First-principles data

trigonal RbMnAsCl6 [P312] by r2SCAN+U+rVV10 -> energy above hull 63 meV/atom, density 2.68 g/cm³
trigonal TaW4MoAs6 [P3m1], +1.6% uniaxial strain along [0001] by DFT (PBEsol) -> volume 17.1 Å³ per atom
rhombohedral Mg5ZnS3Se3 [R3] by DFT (r2SCAN) -> lowest optical phonon at the zone centre (negative if imaginary) 69.71 cm⁻¹
orthorhombic Sr2Pd2Ge [Fdd2] by DFT (r2SCAN) -> mean Bader charge (Sr) 1.33 e, mean Bader charge (Pd) -1.00 e, mean Bader charge (Ge) -0.66 e
tetragonal Sc2ZrIn [P4/mmm], +1% biaxial strain in the (001) plane by mBEEF -> volume 23.2 Å³ per atom
tetragonal Ni2Pd5Cu [I4/mmm] by DFT (r2SCAN) -> states at the Fermi level 0.71 per eV per atom
monoclinic PbO2 [C2/m], mobile electrons by r2SCAN + spin-orbit coupling (remark: The undoped crystal's own electrons and holes change the coefficient by 10 μV/K or more up to 10¹⁸ per cm³ at 300 K, up to 10¹⁹ at 600 K and up to 10¹⁹ at 900 K, and the second set's often at heavier doping and lower temperature too. Those values hang on the gap, and on giving electrons and holes the same relaxation time. r2SCAN usually makes a gap too narrow. HSE06 gives these bands a gap of 0.77 eV) -> highest power factor over relaxation time (300 K) 1.9 ×10¹⁰ W/(m K² s), highest power factor over relaxation time (600 K) 4.7 ×10¹⁰ W/(m K² s), highest power factor over relaxation time (900 K) 8.1 ×10¹⁰ W/(m K² s)
trigonal RbTlThBr6 [P-31c] by hybrid DFT (HSE06) -> calculated least direct gap 4.52 eV, calculated band gap with spin-orbit coupling 4.28 eV, calculated least direct gap with spin-orbit coupling 4.33 eV
cubic WCu7 [Fm-3m] by PET-OMat-S (machine-learned potential) -> bulk modulus 155 GPa
RbAuCdS2 [Pcca] by hybrid DFT (HSE06) -> calculated band gap 2.96 eV [observed: RbAuCdS2 (orthorhombic): band gap 2.81 eV]
triclinic BaAg2HfSe3S [P1] by AM05 (remark: doubtful: it includes the strain energy of another functional's geometry) -> formation energy -1.00 eV per atom
X1-La2SiO5 by QSGW -> calculated band gap 8.09 eV [observed: optical gap 4.94 eV (undoped, indirect Tauc plot, diffuse reflectance)]
SrSnZr2O6 [R3], at 16 GPa by DFT (PBEsol) -> hole mass (harmonic mean over directions) 2.167 m_e
hexagonal Li2Ni12P7 [P-6] by r2SCAN+rVV10 -> shear modulus 53 GPa, Young's modulus 144 GPa
SrIr2O5 [Pbcm] by DFT (r2SCAN) -> formation energy -1.47 eV per atom
triclinic C6H4AgN5 [P-1], positive charge carriers (holes) by HSE06 + spin-orbit coupling -> Seebeck coefficient at 900 K (doping 1e+18 per cm³) 788 μV/K, Seebeck coefficient at 900 K (doping 1e+19 per cm³) 590 μV/K, Seebeck coefficient at 900 K (doping 1e+20 per cm³) 391 μV/K, Seebeck coefficient at 900 K (doping 1e+21 per cm³) 192 μV/K
monoclinic Ba6MgAu3 [P2_1/m] by DFT (r2SCAN) -> energy above hull 74 meV/atom, cohesive energy 2.87 eV/atom, density 5.37 g/cm³, formation energy with spin-orbit coupling -0.446 eV/atom
monoclinic Na2MnNpCl8 [P2/m] by r2SCAN+U+rVV10 -> net magnetic moment 0.67 μB per atom
tetragonal Ba2Li2STeF2 [P4mm] by HSE06+BSE -> median energy of the optical transitions 6.076 eV
chalcopyrite CuAlS2 [I-42d], -1.5% biaxial strain in the (110) plane by PET-OMAD-S (machine-learned potential) -> lowest optical phonon at the zone centre (negative if imaginary) 74.71 cm⁻¹
orthorhombic Bi2GaTaO7 [Imma] by DFT (r2SCAN) -> mean Bader basin volume (Bi) 17.0 Å³, mean Bader basin volume (Ga) 7.4 Å³, mean Bader basin volume (Ta) 9.0 Å³, mean Bader basin volume (O) 13.0 Å³
tetragonal KBi4F13 [I-4], S atom occupying a F lattice site, site 8g at 0.12 0.77 0.28 by r2SCAN with HSE06 band edges (remark: further charges may be stable) -> zero phonon line (electron capture at charge 0) 3.96 eV, relaxation energy (electron capture at charge 0) 1.31 eV, mean phonon energy (electron capture at charge 0) 35 meV, lower bound on the Huang Rhys factor (electron capture at charge 0) 37.6, emission peak if radiative (electron capture at charge 0) 2.65 eV
rhombohedral SrSn2P2 [R-3m], tin-119 Mössbauer spectra by r2SCAN+rVV10 -> isomer shift against CaSnO3 or SnO2 (Sn) 2.74 mm/s, quadrupole splitting (Sn) 0.65 mm/s, field gradient Vzz (Sn) -7.81 ×10²¹ V/m², field gradient's asymmetry (Sn) 0.00
trigonal Pd2In3 [P-3m1] by DFT (PBEsol) -> formation energy -0.50 eV per atom [observed: formation enthalpy -276.1 kJ/mol (powder, 320 K, tin solution calorimetry)]